{"compound": "Cs3NaAg2H6", "space_group": "P-3m1", "method": "DFT-HSE06", "calculated band-gap energy [eV]": 2.8}
{"compound": "double half-Heusler Ti2Ni2InSb", "method": "DFT-r2SCAN", "calculated band-gap energy [eV]": 0.5}
{"compound": "LiPb2InO6", "space_group": "R3", "method": "DFT-HSE06", "calculated band-gap energy [eV]": 1.6}
{"compound": "hexagonal TbInO3", "space_group": "P63cm", "method": "SCAN", "remark": "4f levels left out", "calculated band-gap energy [eV]": 2.5}
{"compound": "LiBaB9O15", "space_group": "R-3c", "system": "on the r2SCAN structure", "method": "G0W0@PBE", "calculated band-gap energy [eV]": 8.8}
{"compound": "Ag2InScO4", "space_group": "P-3m1", "method": "r2SCANh", "calculated band-gap energy [eV]": 2.0}
{"compound": "Al2SiO5", "space_group": "Cmcm", "system": "at the lattice parameters of Al2TiO5", "experimental value": "unstrained Al2SiO5 (Pnma): band gap 9.1 eV (single crystal, XPS valence edge plus core-level electron energy loss onset)", "method": "DFT (LDA)", "calculated band-gap energy [eV]": 4.8}
{"compound": "Hf2CS MAX phase", "system": "-1% (0001) biaxial strain", "method": "DFT-r2SCAN", "calculated band-gap energy [eV]": 0.0}
{"compound": "Lu2S2Te", "space_group": "P-3m1", "method": "DFT-PBEsol", "calculated band-gap energy [eV]": 1.2}
{"compound": "La5AsS4", "space_group": "I4/mmm", "method": "DFT-HSE06", "calculated band-gap energy [eV]": 0.0}
{"compound": "Ti2Rh", "space_group": "I4/mmm", "system": "-0.5% (100) biaxial strain", "experimental value": "unstrained Ti2Rh (phase not stated): band gap 0 eV (a metal, no gap)", "method": "r2SCAN+D3(BJ)-ATM", "calculated band-gap energy [eV]": 0.0}
{"compound": "Ba2Cu2Se2S", "space_group": "C2/m", "method": "DFT-HSE06", "calculated band-gap energy [eV]": 2.0}
{"compound": "Mg2CdBe2Te5", "space_group": "P21", "method": "DFT-HSE06", "calculated band-gap energy [eV]": 3.1}
{"compound": "Sr5Al2Sb6", "space_group": "Pbam", "method": "DFT-HSE06", "calculated band-gap energy [eV]": 0.6}
{"compound": "orthorhombic RhGe", "system": "under +0.75% shear between [010] and [001]", "experimental value": "unstrained RhGe (Pnma): band gap 0 eV (a metal, no gap)", "method": "DFT-r2SCAN", "calculated band-gap energy [eV]": 0.0}
{"compound": "KAgHfF6", "space_group": "P312", "method": "DFT-r2SCAN", "calculated band-gap energy [eV]": 3.8}